[r²SCAN+rVV10 shifted to the HSE06 gap] monoclinic C₁₂H₂₀BPSi in P2₁, monoclinic: refractive index along the b axis at 589 nm = 1.67, refractive index n at 589 nm for polarisation normal to (100) = 1.76, refractive index along the c axis at 589 nm = 1.85
[HSEsol] hexagonal FeGe in P6/mmm, -3.6% uniaxial strain along [1-100]: DOS near E_F (about ±0.2 eV) = 0.327 states/eV per atom, spin polarization near the Fermi level = -6.52 %, largest single-site spin moment (m_max) = 2.807 μ_B, energy difference ΔE with respect to the unstrained lattice = 14.53 meV per atom, uniaxial stress (tension positive) = -8.588 GPa [measured: unstrained FeGe (hexagonal, P6/mmm): ordered moment = 1.67 μB (for Fe, 4.2 K)]
[HSE] hexagonal Ba₃RuN₃ in P6₃/m, hexagonal: maximum absolute local magnetic moment on Ru (atomic-sphere integration) = 0.72 μ_B, maximum absolute local magnetic moment on N (atomic-sphere integration) = 0.20 μ_B
[r²SCAN] Ba4ScNb3O12 in Im-3m: bulk modulus of elasticity = 170 GPa
[r²SCAN] monoclinic Y(IO₃)₃ in P2₁/c, monoclinic: formation energy per atom = -1.05 eV/atom
[BEEF-vdW] trigonal Nb₃Co₈Pt in P3m1, trigonal, 12 GPa (remark: doubtful: the average over energy may be far from the value at the Fermi level itself, and can even change the other way): DOS near E_F (about ±0.4 eV) = 1.239 states/eV per atom, spin polarization near the Fermi level = -7.09 %
[PET-OMat-S (machine-learned potential)] rhombohedral Ti₂Al₃Ir₃ in R3̄m, rhombohedral (remark: without LO-TO splitting): maximum zone-center phonon frequency (no LO-TO splitting) = 377 cm⁻¹
[HSE06 with spin–orbit coupling] orthorhombic BaMgSi in Pnma, orthorhombic: σ/τ at zero doping and T = 300 K = 0.0026 ×10¹⁸ per Ω m s, σ/τ at zero doping and T = 600 K = 0.26 ×10¹⁸ per Ω m s, σ/τ at zero doping and T = 900 K = 1.5 ×10¹⁸ per Ω m s
[r²SCAN+rVV10] CdSn₀.₃₅Si₀.₆₅As₂ in I4̄2d, tetragonal, random solid solution: volume per atom = 25.1 Å³ per atom
[PBEsol+SOC] NpSi2 in C2/c: computed E_g = 0.00 eV
[r²SCAN] CaRuO3 in P6322: logarithmic derivative of the magnetic moment with respect to volume = 0.08, bulk modulus of elasticity = 112 GPa
[HSE] monoclinic MoGeO₂ in C2/m, monoclinic: lowest optical phonon frequency at Γ (imaginary shown as negative) = 82.35 cm⁻¹
[r²SCAN] CoCuGa2 in P4/mmm: real part of the dielectric constant at a wavelength of 633 nm = 1.6, dielectric loss factor ε″ at 633 nm wavelength = 17
[r²SCAN] orthorhombic ScRuPtAl in Pmmm, orthorhombic: ε_2^inter(3 eV) = 12, ε_2^inter(5 eV) = 9.7
[r²SCAN] tetragonal TaSn₂ in I4/mcm, tetragonal: unscreened plasma frequency = 5.18 eV, RMS Fermi velocity = 6.11 ×10⁵ m/s, ρλ = 12.3 ×10⁻¹⁶ Ω m², smallest intraband plasma frequency = 4.96 eV, ω_p,max = 5.58 eV, ρ_0λ along the best axis = 11.3 ×10⁻¹⁶ Ω m²
[r²SCAN] cubic Y₅Ru₃Ga₂ in I2₁3, cubic: abs. cross section per particle volume (small sphere in water, 400–700 nm) = 11 μm²/μm³, abs. cross section per particle volume (small sphere in water, 700–1350 nm) = 4.5 μm²/μm³
[r²SCAN+U] monoclinic BiNiO₃ (bismuth nickelate) in P2₁/m, monoclinic, (121) surface, outermost layer 3 O, subsurface O, from the bulk band edges: surface ionization energy = 6.28 eV
[r²SCAN] Mg6RhIn2 in P-62m: K_0 = 53 GPa
[r²SCAN] monoclinic Ni₃Pt₂Zn₄ in C2/m, monoclinic: formation energy per atom = -0.34 eV/atom
[r²SCAN] (110)-oriented cubic ScCo₂ surface in Fd3̄m, cubic, outermost layer half a plane of Co, subsurface ScCo: work function Φ = 3.74 eV
[r²SCAN] orthorhombic Sr₂YAlS₅ in Cmc2₁, orthorhombic (remark: signs depend on the cell's orientation): r23^el = -0.57 pm/V, r42^el = -0.58 pm/V, r33^el = -0.30 pm/V, r51^el = 0.47 pm/V, r13^el = 0.44 pm/V
[r²SCAN+rVV10 shifted to the HSE06 gap] monoclinic Tl₃PmAc₂Se₆ in C2/m, monoclinic (remark: 4f levels left out): computed absorption onset energy minus bandgap = 0.67 eV, E_onset (direct absorption, α = 10/μm) = 3.50 eV, α_dir(589 nm) = 0.00 per μm, theoretical maximum power conversion efficiency of a 0.5 μm thick solar cell from direct absorption = 7.2 %
[r²SCAN] rhombohedral Li₈IrO₆ in R3̄, rhombohedral: ΔE_hull = 13 meV per atom, atomization energy per atom = 4.26 eV/atom, density ρ = 4.57 g/cm3, energy of formation including the spin-orbit interaction = -1.816 eV/atom, cohesive energy including spin-orbit coupling = 4.22 eV/atom
[r²SCAN] monoclinic La₅Ir₂ in C2/c, monoclinic: unscreened plasma frequency = 1.98 eV, RMS Fermi velocity = 2.09 ×10⁵ m/s, ρλ = 28.2 ×10⁻¹⁶ Ω m², smallest intraband plasma frequency = 1.92 eV, ω_p,max = 2.02 eV, ρ_0λ along the best axis = 27.0 ×10⁻¹⁶ Ω m²
[r²SCAN] tetragonal Y₂NiIn in P4/mmm, tetragonal: computed E_g = 0.00 eV
[Boltzmann equation in PET-OMat, on a structure that the potential relaxed and DFT didn't] orthorhombic Cu₃ZnPd₂O₆ in Pmmm, orthorhombic, temperature: 300: isotropic average of the lattice thermal conductivity κ_l at 300 K from MLP-based BTE calculations = 17.22 W m⁻¹ K⁻¹, MLIP-BTE lattice thermal conductivity κ_L in the best-conducting direction at 300 K = 18.75 W m⁻¹ K⁻¹, smallest principal value of the MLIP-based BTE lattice thermal conductivity tensor at 300 K = 14.91 W m⁻¹ K⁻¹, ratio of maximum to minimum directional lattice thermal conductivity at 300 K from the Boltzmann transport equation with a machine learning interatomic potential = 1.26, average lattice thermal conductivity without isotope scattering at 300 K from the Boltzmann transport equation with a machine-learned interatomic potential = 17.72 W m⁻¹ K⁻¹, avg. phonon linewidth/frequency (300 K, BTE, ML potential) = 1.59 %
[GGA-PBEsol] Ti2Pt2Pd2InAl in P-4m2: lowest optical phonon frequency at Γ (imaginary shown as negative) = 48.98 cm⁻¹
[r²SCAN with HSE06's opening] amorphous-SiO₂/mostly crystalline HfO₂ interface with an oxide layer of Zr and B in a 75:25 ratio (remark: a learned potential made the glass): computed bandgap (slab calculation) = 5.074 eV
[r²SCAN] monoclinic BaNi₂Sn₂ in C2/m, monoclinic: total DOS at the Fermi energy calculated with SOC = 0.53 per eV per atom
[GGA-PBEsol] D024 HfPd₃ in P6₃/mmc, hexagonal: formation energy per atom = -0.90 eV/atom [measured: formation enthalpy = -0.9172 eV/atom (powder, direct synthesis calorimetry)]
[r²SCAN+rVV10] Pm3̄m PdCu₃(110)/Pnma Ru₂Si(010): interface separation energy = 3.40 J m⁻², minimum atom–atom distance between film and substrate = 2.38 angstrom, contact potential difference (CPD) = -0.438 eV
[HSE] c-indium(III) oxide, Mg_In-Vac_In (remark: Mg_In–v_In(+2) can rearrange into a lower defect; the host may rearrange around Mg_In–v_In(+2); shallow levels aren't counted): maximum stable charge = 2 e